Compound	Space group	Case	Theory	Remark	Highest zone-center phonon frequency [cm-1]	expt.
VNbWC3	I4mm	+1% uniaxial strain along [100]	r2SCAN	without LO-TO splitting	754	-
NaLaVO₄	P4/nmm, #129	-	r2SCAN	not the ground state; without LO-TO splitting	960	-
L12 CoPt₃	-	biaxially strained by +1.5% in the (001) plane	MEAM (force field)	without LO-TO splitting	207	-
Sc3ZnN	Pm-3m	-	LDA	without LO-TO splitting	504	-
SrTiPt2Ga	I-4m2	-0.5% biaxial strain in the (001) plane	PBEsol	without LO-TO splitting	250	-
ZnV2O6	Pbcn	-	r2SCAN	without LO-TO splitting	930	ZnV2O6 (C2/m): highest zone-centre phonon = 914 cm⁻¹ (powder, Raman)
NiAs-type BeTe	P63/mmc	-	r2SCAN	has imaginary modes; without LO-TO splitting	375	BeTe (F-43m): highest zone-centre phonon = 461 cm⁻¹ (film, Raman scattering)
BaSc₂F₈	C2, #5	-	r2SCAN	without LO-TO splitting	568	-
LiMgAl₃H₁₂ (lithium magnesium alanate)	P2₁/c, #14	-	r2SCAN	without LO-TO splitting	2021	-
Au₂CdGeTe₄	I-42m, #121	-	r2SCAN	without LO-TO splitting	208	-
Ag₃GeF₇	Cm, #8	-	r2SCAN	without LO-TO splitting	615	-
Ti₆Cd₂Cu	Fmmm, #69	ε_[010] = +2.25%, uniaxial	PBEsol	without LO-TO splitting	278	-
GaBiV₂O₈	P-1, #2	-	PET-OMAD-S (machine-learned potential)	without LO-TO splitting	878	-
RuNiP	P-62m, #189	-	MACE-MPA-0 (machine-learned potential)	without LO-TO splitting	388	-
Sc2NiGa	P4/mmm	-	PBEsol	without LO-TO splitting	264	-
CsBrF₂	Pnnm, #58	-	r2SCAN	without LO-TO splitting	449	-